Table 8. Electron affinity of some elements
Element	EA (eV)
copper	1.24
zinc	unbound
gallium	0.30
germanium	1.23